Computed values

[r2SCAN+U] AsCaCrO5 (C2/c): hole mass (along c) = 1.4 m_e, hole mass (normal to the bc plane) = 15 m_e
[HSE06] BaCuScS3 (Cmcm): calculated least direct gap = 2.00 eV, calculated band gap with spin-orbit coupling = 1.76 eV; vs experimental value: optical gap = 2.06 eV (at an unstated temperature, by diffuse reflectance, on a powder)
[r2SCAN] Ca3Cs4F10 (I4/mmm): net moment = 0.00 μB/atom
[r2SCAN] As3Be4Fr (P4/mmm): r2SCAN gap without the coupling = 0.96 eV